{"compound": "NiMn2O8", "space_group": "P-3, no. 147", "method": "HSE06 hybrid DFT", "calculated least direct gap [eV]": 2.41}
{"compound": "CsRbSnTe3", "space_group": "P-1", "method": "r2SCAN+rVV10", "energy above hull [meV/atom]": 14, "cohesive energy [eV/atom]": 2.95, "density [g/cm³]": 4.45, "formation energy with spin-orbit coupling [eV/atom]": -0.850}
{"compound": "SrIr2Sb2", "space_group": "P21/m, no. 11", "method": "r2SCAN meta-GGA", "resistivity times mean free path along worst axis [×10⁻¹⁶ Ω m²]": 46.5}
{"compound": "lanthanum cobalt oxyphosphide", "space_group": "P4/nmm, no. 129", "method": "r2SCAN meta-GGA", "remark": "the magnetic order is undecided", "largest atomic moment [μB]": 0.63, "magnetisation [T]": 0.10, "size of the spin polarisation at Fermi level [%]": 35, "lead of parallel spins over the best other order [meV per magnetic atom]": 0.0, "measured": "ordered moment 0.295 μB (powder, for Co, dc magnetisation in the ferromagnetic phase), saturation moment per atom 0.0825 μB (tetragonal ZrCuSiAs type (1111), powder, 2 K, SQUID magnetometry)"}
{"compound": "AuGeAs2", "space_group": "C2/m, no. 12", "method": "DFT (PBEsol)", "lowest optical phonon at the zone centre (negative if imaginary) [cm⁻¹]": 53.67}
{"compound": "K10Zn4Ge4S17", "space_group": "I-4m2, no. 119", "system": "temperature: 300", "method": "r2SCAN meta-GGA", "lattice thermal conductivity in its best direction at 300 K by the Boltzmann equation in r2SCAN [W/(m K)]": 0.42, "mean lattice thermal conductivity with one isotope of each element at 300 K by the Boltzmann equation in r2SCAN [W/(m K)]": 0.40, "share of the heat-carrying phonons' scattering that is by four-phonon collisions at 300 K by the Boltzmann equation in r2SCAN [%]": 15.1, "free path beyond which half of the heat is carried at 300 K by the Boltzmann equation in r2SCAN [nm]": 9.2, "lattice thermal conductivity along a at 300 K by the Boltzmann equation in r2SCAN [W/(m K)]": 0.39, "lattice thermal conductivity along b at 300 K by the Boltzmann equation in r2SCAN [W/(m K)]": 0.39}
{"compound": "Y2ScRu", "space_group": "Pnma, no. 62", "method": "r2SCAN meta-GGA", "absorption of a small sphere in water (400 to 700 nm) [μm²/μm³]": 14, "absorption of a small sphere in water (700 to 1350 nm) [μm²/μm³]": 5.8}
{"compound": "MgZnSe2", "space_group": "Pmn21", "system": "Zn on Se's site, site 2a at 0 0.43 0.13", "method": "DD-RSH-CAM", "transition level above valence band (-1/-2) [eV]": 3.72, "transition level below conduction band (-1/-2) [eV]": 0.10}